Task: estimate the LDA result for a sheet of BiSbSTe2 (space group R3m) (3 layers).
Answer: cleavage energy 0.49 J/m2

Q: What does r2SCAN give for the Sr-Pt-In compound SrPt₃In₂ (space group P6/mmm, #191)?
A: The density is 11.93 g/cm³, the energy above competing phases is 24 meV/atom, the cohesive energy is 4.70 eV/atom and the states at Fermi level is 0.27 per eV per atom.

Q: What does PBE give for Pd₃I₄Cl₂ (space group I4₁22, #98)?
A: The density is 1.99 g/cm³, the energy above competing phases is 13 meV/atom and the cohesive energy is 2.47 eV/atom.

Task: estimate the PBEsol result for LiMgAs (space group F-43m).
Answer: lattice constant a 6.153 Å, density 3.026 g/cm³, mean distance to the nearest neighbour 2.665 Å and mean distance from Mg to its 4 nearest neighbours 2.665 Å
Measurements on it find a = 6.19 Å (C1_b).

Task: estimate the r2SCAN result for BaCdSnAs (space group P4/nmm).
Answer: formation energy -0.66 eV/atom

Q: What does revPBE give for ordered Mg₀.₅Zn₀.₅ (space group Pmma, #51)?
A: The density of states within about 0.4 eV of the Fermi level is 0.277 states/eV per atom.

Q: What does r2SCAN give for ordered Ga₀.₅Al₀.₅N (space group R3m, #160) (ε_biax = +1.6% in the (0001) plane)?
A: The calculated smallest direct gap is 3.056 eV.

Task: estimate the self-consistent phonons (a learned potential corrected by r2SCAN+rVV10, on DFT's structure as the potential relaxed it when warm) result for lead polonide (PbPo) (space group Fm3̄m, #225) (temperature: 300).
Answer: lowest static frequency in the superlattice at 300 K by SCPH in a potential corrected to r2SCAN 12 cm⁻¹, static frequency of the softest mode that doubles the cell at 300 K by SCPH in a potential corrected to r2SCAN 17 cm⁻¹, static frequency of the lowest optical mode at the zone's centre at 300 K by SCPH as relaxed by a learned potential corrected to r2SCAN+rVV10 (negative if imaginary) 31 cm⁻¹, static frequency of the lowest optical mode at Γ, if it's polar, at 300 K by SCPH in a potential corrected to r2SCAN 31 cm⁻¹, anharmonicity σ at 300 K by SCPH in a potential corrected to r2SCAN 0.35 and volume at 300 K by SCPH in a potential corrected to r2SCAN 36.86 Å³ per atom
As measured, it has a volume of 35.77 Å³/atom (diffraction).

Q: What does PBEsol give for RuMo3N4 (space group P-6m2)?
A: The lowest optical phonon at the zone centre (negative if imaginary) is -194.4 cm⁻¹.

Task: estimate the vdW-DF2 result for YScInN3 (space group P3m1) (+1.5% shear strain between [11-20] and [1-100]) (remark: doubtful).
Answer: hole mass (harmonic mean over directions) 0.514 m_e

Task: estimate the PBEsol result for rock salt calcium monotelluride (space group Fm3̄m, #225) (pressurized to 8 GPa).
Answer: mean lattice thermal conductivity at 300 K 42.61 W/(m K) and mean lattice thermal conductivity at 300 K with a single isotope of each element 48.15 W/(m K)

Task: estimate the HSE06 result for thallium radium tantalum oxide (TlRa₂TaO₆) (space group Fm3̄m, #225).
Answer: calculated band gap 3.59 eV